* monoclinic ZrO2 (P21/c), N on O's site next to Sc on Zr's site: hybrid DFT (HSE06) (2+/+) defect level above the top of the valence band 1.79 eV, (2+/+) defect level below the bottom of the conduction band 3.42 eV, (+/2-) defect level above the top of the valence band 2.15 eV, (+/2-) defect level below the bottom of the conduction band 3.06 eV
* β-HfNBr (R-3m): r²SCAN+D3(BJ) lattice parameter a 3.604 Å, c-axis length 29.34 Å, calculated density 8.224 g/cm3, ⟨dNN⟩ 2.372 Å, avg. distance from Hf to its 4 NNs 2.131 Å; vs expt.: a = 3.61, c = 29.294 Å (single crystal, single-crystal X-ray diffraction)
* C2N3S3 (P2_1/c, no. 14): r²SCAN+rVV10 E(VB) − E(VB−1) in the spin channel of the valence-band maximum 0.00 eV
* Fr2AmCl6 (I4/mmm): hybrid DFT (HSE06) computed energy band gap 1.67 eV